First-principles data

Within HSE06, YOF [#70] is found to have a calculated band gap Eg of 6.7 eV. When YOF (R-3m) is measured, the band gap is 7.2 eV (powder).

Co2CuAgF8 [#65] was studied in r2SCAN+U, where its crystallographic density Dx equals 4.97 g/cc.

Within LDA, SnSe [P63mc] (on the lattice of GeSe) is found to have a wavenumber of the lowest-lying optical phonon at the Brillouin zone centre (negative if imaginary) of 38.53 cm-1.

OsHgCa2O6 [#146] was studied in r2SCAN, where its ab-plane effective electron mass equals 3.0 m_e and its electron effective mass along c equals 26 m_e.

Within r2SCAN+rVV10, GaSiS3 [#162] is found to have an average volume per atom of 20 Å^3/atom.

InAuDy [#189] was studied in r2SCAN, where its a-axis resistivity at 300 K equals 110 μΩ·cm and its ρ (I ∥ c) at 300 K equals 17 μΩ·cm.

Li_{Nb} in rhombohedral NbLiO3 [#161] was studied in HSE06 (remark: further charges may be stable), where its ε(+4/+1) − Ev equals 0.83 eV, its Ec − ε(+4/+1) equals 4.30 eV, its ε(+1/0) − Ev equals 1.83 eV, its Ec − ε(+1/0) equals 3.29 eV, its ε(0/-4) − Ev equals 2.22 eV and its Ec − ε(0/-4) equals 2.91 eV.

SrSb2 [#62] was studied in r2SCAN+rVV10, where its average QTAIM charge of Sr equals 1.38 e and its average QTAIM charge of Sb equals -0.69 e.

RhNbGe [#216] was studied in r2SCAN, where its highest polar longitudinal optical phonon frequency equals 290 cm-1.

Within r2SCAN, Fe9Ti2Zr [#166] is found to have a calculated band gap Eg of 0.0 eV.

ZrIn2SrN4 [#152] was studied in r2SCAN, where its crystallographic density Dx equals 5.85 g/cc, its energy relative to competing phases equals 113 meV/atom and its cohesive energy of the solid equals 4.65 eV atom⁻¹.

InNi4Ca [#216] was studied in r2SCAN, where its imaginary dielectric function ε2 (interband only) at 3 eV equals 7.4 and its imaginary dielectric function ε2 (interband only) at 5 eV equals 6.5.

Cu3Pd4Mg [#123] was studied in r2SCAN, where its principal EFG component Vzz at the Mg site equals -0.08 ×10²¹ V/m², its Mg-site field-gradient asymmetry parameter equals 0.00, its abs(CQ) for Mg equals 0.383 MHz, its maximum magnesium nuclear quadrupole resonance (NQR) frequency equals 0.115 MHz, its principal EFG component Vzz at the Pd site equals -1.78 ×10²¹ V/m² and its Pd-site field-gradient asymmetry parameter equals 0.71.

Within r2SCAN+rVV10, P4/nmm LaSF(001) on a P6_3/mmc MoSe2(0001) substrate is found to have a work of separation W_sep of 0.303 J m⁻², a shortest distance across the interface of 3.53 Å and an interface dipole of 0.0715 eV.

ZrPtCu4 [F-43m] was studied in r2SCAN+rVV10, where its average energy of a set of vacancies equals 1.54 eV.

Within r2SCAN + SOC, electrons in Mg2Al2Se5 [P-3m1] is found to have a Seebeck coefficient at 600 K and a carrier concentration of 1e+18 cm⁻³ of -485 μV K⁻¹, a Seebeck coefficient at 600 K and a carrier concentration of 1e+19 cm⁻³ of -306 μV K⁻¹, a Seebeck coefficient at 600 K and a carrier concentration of 1e+20 cm⁻³ of -199 μV K⁻¹ and a Seebeck coefficient at 600 K and a carrier concentration of 1e+21 cm⁻³ of -90 μV K⁻¹.